{"formula": "Na2Li2Ca8BiSb3O4", "sg": "Pmmm, no. 47", "case": "carriers: both", "xc": "HSE", "minimum vertical separation between the two lowest conduction bands near the CBM (HSE06, up to 5 eV) [eV]": 1.31, "smallest eigenvalue of the HSE06 hole effective mass tensor [m_e]": 0.08, "HSE06 hole effective mass along the heaviest direction [m_e]": 0.52, "assured hole DOS mass mdh calculated with the HSE06 hybrid functional [m_e]": 0.25, "hole Fermi surface complexity factor (HSE06)": 1.6, "assured Nv*K* for holes (HSE06)": 1.6}
{"formula": "La2NbIr3Be12", "sg": "P6/mmm, no. 191", "xc": "r²SCAN", "phonon-limited resistivity at room temperature along the most conductive direction (r2SCAN) [μΩ cm]": 14.57, "r2SCAN electrical resistivity anisotropy ratio (max/min)": 2.15, "resistivity due to phonon scattering at 77 K, calculated with Ziman's formula [μΩ cm]": 3.51, "temperature coefficient of the phonon-limited resistivity at room temperature in r2SCAN [% per K]": 0.398, "r2SCAN Drude scattering time τ at room temperature [fs]": 12.8, "intraband plasma energy at the r2SCAN level [eV]": 4.11}
{"formula": "CdZn4S5", "sg": "Imm2", "case": "(100) surface", "xc": "r²SCAN", "surface ionization energy [eV]": 6.30}
{"formula": "RbAg(HF2)2", "sg": "I222, no. 23", "xc": "r²SCAN", "E_above_hull [meV atom⁻¹]": 36, "atomization energy per atom [eV atom⁻¹]": 3.38, "crystal density [g/cm^3]": 4.02}
{"formula": "monoclinic B2S3", "xc": "revPBE+D3", "cell volume per atom [Å3/atom]": 18.3, "measured": "volume = 20.04 Å³/atom (diffraction)"}
{"formula": "MgPdIn", "sg": "Pnma, no. 62", "xc": "r²SCAN", "main component Vzz of the EFG tensor at Mg [×10²¹ V/m²]": 1.79, "(Vxx − Vyy)/Vzz at the Mg site": 0.22, "Mg NQCC (absolute value) [MHz]": 8.59, "highest ν_NQR(Mg) [MHz]": 2.55, "main component Vzz of the EFG tensor at Pd [×10²¹ V/m²]": 2.95, "(Vxx − Vyy)/Vzz at the Pd site": 0.55}
{"formula": "NiCu3Ag2", "sg": "P-3m1, no. 164", "xc": "PET-OMat-S (machine-learned potential)", "G_VRH [GPa]": 38.61, "Young's modulus (Voigt–Reuss–Hill average) [GPa]": 105.1, "elastic stiffness constant C11 [GPa]": 195.9, "elastic stiffness constant C12 [GPa]": 102.9, "elastic stiffness constant C13 [GPa]": 85.91, "elastic stiffness constant C33 [GPa]": 196.8}
{"formula": "Ti5NbC4", "sg": "C2/m", "xc": "r²SCAN", "average Bader volume of Ti [Å3]": 11.9, "average Bader volume of Nb [Å3]": 10.8, "average Bader volume of C [Å3]": 13.2}
{"formula": "EuAl2S4", "sg": "Cccm, no. 66", "xc": "r²SCAN", "avg. on-site spring constant k of Eu [N/m]": 60, "avg. on-site spring constant k of Al [N/m]": 212, "avg. on-site spring constant k of S [N/m]": 146}
{"formula": "uvarovite garnet Ca3Cr2Si3O12", "xc": "revTPSS", "cell volume per atom [Å3/atom]": 10.9, "measured": "volume = 10.79 Å³/atom (diffraction)"}
{"formula": "Pd14AuSb", "sg": "Amm2, no. 38", "xc": "r²SCAN", "n(Pd 4d) per atom summed over filled states": 9.3, "centroid of the occupied Pd 4d PDOS (EF = 0) [eV]": -2.45, "n(Au 5d) per atom summed over filled states": 9.7, "centroid of the occupied Au 5d PDOS (EF = 0) [eV]": -4.53, "n(Sb 5s) per atom summed over filled states": 1.6, "centroid of the occupied Sb 5s PDOS (EF = 0) [eV]": -10.22}
{"formula": "La2PdAgAs2O2", "sg": "P-4m2, no. 115", "xc": "r²SCAN", "K0 [GPa]": 84}
{"formula": "LiLa2AgO2S2", "sg": "P-4m2, no. 115", "xc": "r²SCAN", "cell volume per atom [Å3/atom]": 18.2}
{"formula": "TaNb3Se2", "sg": "C2/m, no. 12", "xc": "r²SCAN", "real part of the relative permittivity at 633 nm": 2.2, "ε2 at 633 nm": 21}
{"formula": "Ni2RhZnN", "sg": "P4/mmm, no. 123", "xc": "r²SCAN", "mean Bader effective charge QB of Ni [e]": 0.39, "mean Bader effective charge QB of Rh [e]": 0.00, "mean Bader effective charge QB of Zn [e]": 0.39, "mean Bader effective charge QB of N [e]": -1.17}
{"formula": "BeCd5S4Te2", "sg": "P3m1, no. 156", "xc": "r²SCAN", "cell volume per atom [Å3/atom]": 26.5}